Computed values

r²SCAN+SOC predicts that Ba5Ca4Sr4 (P-1) has a DOS near E_F (about ±0.4 eV) of 1.338 states/eV per atom.
DSH predicts that SnGeO4 (I-4m2) (at 10 GPa) has a calculated E_g (direct) of 5.727 eV.
DFT-HSE06 predicts that the (001) surface of Hf3ZrO8 (I-42m) (ending in 2 O over 2 Hf, from the bulk band edges) has a surface electron affinity χ of 2.91 eV.
DFT-r2SCAN predicts that AlAsC2Mo4 (P-6m2) (with the lattice vectors of Nb4AlC2As) has a DOS near E_F (about ±0.2 eV) of 0.646 states/eV per atom.
DFT-r2SCAN predicts that Mg5S4Se (I4/mmm) (temperature: 600 K) has a lattice thermal conductivity along the a axis within a single 100 nm grain of 3.0 W/m-K, an intragranular κ_lat along the b axis (grain size 100 nm) of 3.0 W/m-K and a lattice thermal conductivity κ_L of an individual 100 nm crystallite along the c axis of 1.7 W/m-K.
r²SCAN+rVV10 with HSE06 band edges predicts that TiS2(0001) (P-3m1)/Ga2O3(100) (C2/m) has a VBM of the film relative to the substrate of 1.69 eV and a CBM of the film relative to the substrate of -1.86 eV.
r²SCAN+U gives CoLa2O6Pt (P21/c) (temperature: 600 K) a phonon frequency at which cumulative κ_lat reaches 50% of the total of 55 cm⁻¹ and a phonon frequency at which cumulative κ_lat reaches 90% of the total of 161 cm⁻¹.
HSE03+SOC predicts that FrLaO2 (P63/mmc) has a calculated E_g (direct) of 3.799 eV.
DFT-r2SCAN predicts that AcInOS2 (P4/nmm) has a conduction-band effective mass of 1.39 m0.
PET-MAD-S 1.6+D3(BJ) (machine-learned potential) gives SrYAgSe3 (Cmcm) an incompressibility of 49 GPa.
Experiment gives GaMnNi2 (Fm-3m) a saturation moment per atom of 1.04 μB. r²SCAN+SOC gives cubic Heusler GaMnNi2 a net magnetic moment μ of 1.17 Bohr magnetons per atom.
r²SCAN+rVV10 predicts that IrSe2 (Pnma) has a calculated smallest direct band-gap energy E_g,dir of 0.64 eV.
r²SCAN+rVV10 with HSE06 band edges gives the point defect O_S in S3Sr (Aea2) (8b lattice site, (x, y, z) = (0.14, 0.17, 0.64), growth limit where this defect forms most easily) (remark: further charges may be stable) a charge-state 0 formation energy (E_F at the VB maximum) of 1.14 eV.
r²SCAN shifted to the HSE06 gap gives FMnPSr (P4/nmm) a calculated absorption onset energy minus bandgap of 0.08 eV, a threshold energy for direct absorption of 10 per micrometer of 2.55 eV, a direct absorption coefficient at 589 nm of 7.4 per μm and an ideal solar conversion efficiency of a 0.5 micron thick PV cell without phonon-assisted absorption of 21.8 %.
Experiment gives BiKSe2 (alloy, Fm-3m) at ambient pressure a band gap of 0.84 eV (diffuse reflectance). GLLB-SC gives BiKSe2 (R3m) (at a pressure of 3 GPa) a calculated E_g (direct) of 2.525 eV.
r²SCAN with hybrid band edges gives amorphous Si0.5Zr0.5O1.45N0.36 on InAs (remark: a learned potential made the glass; this method failed its lab check) a CBM of the insulator relative to the semiconductor of 3.682 eV and a VBM of the semiconductor relative to the insulator of 1.838 eV.
DFT-HSE06 predicts that the Ti_Al-Si_Al associate in corundum (Al2O3) has a (+/2+) defect level above the top of the valence band of 3.59 eV, a (+/2+) defect level below the bottom of the conduction band of 4.52 eV, a (0/+) defect level above the top of the valence band of 5.81 eV, a (0/+) defect level below the bottom of the conduction band of 2.30 eV, a (−/0) defect level above the top of the valence band of 7.15 eV and a (−/0) defect level below the bottom of the conduction band of 0.96 eV.
DFT-r2SCAN predicts that the (100) surface of Li2CuO2 (C2/m) (ending in Li over O, from the bulk band edges) has a surface IP of 4.36 eV.
DFT-r2SCAN predicts that Cr4HfMo (F-43m) has a 11 component of the elastic stiffness tensor in Voigt notation of 315 GPa, a 12 component of the elastic stiffness tensor in Voigt notation of 198 GPa and a 44 component of the elastic stiffness tensor in Voigt notation of 83.0 GPa.
DFT-HSE06 gives Be2Cl6Cu (C2/c) a calculated smallest direct band-gap energy E_g,dir of 2.93 eV.
DFT-r2SCAN predicts that FeGa2Se4 (I-4) has a formation energy relative to the convex hull of 11 meV per atom, a cohesive energy E_c of 3.53 eV/atom and a density ρ of 4.96 g/cm3.
Meep, on r²SCAN with the gap of G0W0@r²SCAN gives S2Sn (Fd-3m) (gap: G0W0, wavelength: 248, period: 100, width: 30, height: 150) a wire-grid polarizer extinction ratio at 248 nm of 25.1 dB and a transmission of the wire grid at 248 nm of 29 %.
DFT-r2SCAN predicts that Mn12Nd (I-4m2) has a Nd 5d electron count per atom (filled states) of 2.6, a centre of gravity of the occupied Nd 5d states with respect to the Fermi energy of -2.17 eV, a Mn 3d electron count per atom (filled states) of 5.6 and a centre of gravity of the occupied Mn 3d states with respect to the Fermi energy of -3.37 eV.
r²SCAN+U+rVV10 and HSE06 predicts that C3H3MnNaO6 (P213) (remark: signs depend on the cell's orientation) has a piezoelectric strain tensor component d14 of 10.8 pC/N.